When GdNi2 (C15, Fd-3m, Z = 8) is measured, the cell volume V is 375.3 Å³, or 15.64 Å³ per atom.
When UTeO5 (Pca21, Z = 4, diffraction) is measured, the cell volume V is 428.4 Å³, or 15.30 Å³ per atom.
When WFe2 (C14, P63/mmc, 12 atoms per cell) is measured, the cell volume V is 150.2 Å³, or 12.52 Å³ per atom.
Researchers measured LaTaO4 (P21/c, 24 atoms per cell, diffraction) and found that its cell volume V is 326.1 Å³, or 13.59 Å³ per atom.
When AgC2N3 (P3121, 18 atoms per cell, single crystal, 293 K, single-crystal X-ray diffraction) is measured, the cell volume V is 256.4 Å³, or 14.24 Å³ per atom.
When EuCuBi (P63/mmc, Z = 2) is measured, the cell volume V is 157.9 Å³, or 26.32 Å³ per atom.
Researchers measured BaCuBi (P63/mmc, 6 atoms per cell, diffraction) and found that its cell volume V is 182.6 Å³, or 30.43 Å³ per atom.
Researchers measured C7H7CuIN2 (P-1, 36 atoms per cell, 150 K, diffraction) and found that its cell volume V is 419.1 Å³, or 11.64 Å³ per atom.
Researchers measured CrTe (NiAs type, P63/mmc, 4 atoms per cell) and found that its cell volume V is 86.57 Å³, or 21.64 Å³ per atom.
Researchers measured Fe(OH)2 (C6 type (CdI2), P-3m1, Z = 1) and found that its cell volume V is 43.23 Å³, or 8.65 Å³ per atom.
Researchers measured V2Pb4O9 (Pnma, Z = 8, diffraction) and found that its cell volume V is 1949 Å³, or 16.24 Å³ per atom.
When Ba2CaB6O12 (R-3, hexagonal axes, 63 atoms per cell, diffraction) is measured, the cell volume V is 786 Å³, or 12.48 Å³ per atom.
When C5HN7 (P21/c, 52 atoms per cell, 100 K, diffraction) is measured, the cell volume V is 689.5 Å³, or 13.26 Å³ per atom.
Researchers measured MnTe2O5 (Pbcn, Z = 4, diffraction) and found that its cell volume V is 492.8 Å³, or 15.40 Å³ per atom.
Researchers measured K2Mn3P4H4O12 (R-3m, hexagonal axes, 75 atoms per cell, 293 K, diffraction) and found that its cell volume V is 911.1 Å³, or 12.15 Å³ per atom.
Researchers measured NbN (fcc, Fm-3m, 8 atoms per cell, stoichiometric) and found that its cell volume V is 84.72 Å³, or 10.59 Å³ per atom.